[r²SCAN+rVV10] C₁₂H₁₀N₄ in P2₁/c, #14: bulk modulus B = 14 GPa
[MACE-MPA-0 (machine-learned potential)] Rb₆Cl₂I₃Br in C2, #5: bulk modulus B = 12 GPa
[DFT-r2SCAN] Cu₂NiP in R3m, #160: bulk modulus B = 151 GPa
[DFT-r2SCAN] TiCrAgS₄ in P2/m, #10: bulk modulus B = 63 GPa
[DFT-PBEsol] LaAu4Pd in F-43m: bulk modulus B = 137 GPa
[DFT-r2SCAN] Nb4InB2S in P-6m2: bulk modulus B = 165 GPa
[DFT-HSE06] EuTiO3 in Pm-3m: bulk modulus B = 196 GPa [measured: bulk modulus = 180.9 GPa (cubic perovskite, powder, 300 K, high-pressure x-ray diffraction)]
[DFT-r2SCAN] ZnMn₈Zr₃ in P3m1, #156: bulk modulus B = 77 GPa
[DFT-PBEsol] Al₄Cu₂RuIr in P3m1, #156: bulk modulus B = 157 GPa
[DFT-r2SCAN] Ba2Cu3AuAs4 in P-4m2: bulk modulus B = 75 GPa
[PET-OMat-S (machine-learned potential)] YScSi in I4/mmm: bulk modulus B = 70 GPa
[r²SCAN+D3] normal spinel Al₂MgO₄: bulk modulus B = 204 GPa [measured: bulk modulus = 192 GPa (spinel, single crystal, 300 K, high-pressure single-crystal X-ray diffraction)]
[r²SCAN+D3(BJ)] Mo₄S₇Te in P3m1, #156: bulk modulus B = 57 GPa
[DFT-r2SCAN] PdRhO2 in R-3m: bulk modulus B = 198 GPa
[DFT-r2SCAN] Pr₃Si₂S₈Br in C2/c, #15: bulk modulus B = 51 GPa
[DFT-r2SCAN] CuAu2F12 in C2/c: bulk modulus B = 35 GPa
[DFT-r2SCAN] AlSrGeH in P3m1, #156: bulk modulus B = 54 GPa
[DFT-r2SCAN] Rh₂CoMn₃As₃ in Amm2, #38: bulk modulus B = 124 GPa
[r²SCAN+rVV10] lautite (CuAsS): bulk modulus B = 80 GPa
[DFT-r2SCAN] Ga₃CuCa₂ in Cm, #8: bulk modulus B = 60 GPa
[DFT-r2SCAN] TaNi4Au in F-43m: bulk modulus B = 241 GPa
[DFT-r2SCAN] ZrSc₈N₆ in C2/m, #12: bulk modulus B = 146 GPa
[DFT-r2SCAN] NaHf2Al3C3Sb2 in P63/mmc: bulk modulus B = 103 GPa
[DFT-r2SCAN] Ir₄MgLa₂Si₃ in P4̄m2, #115: bulk modulus B = 159 GPa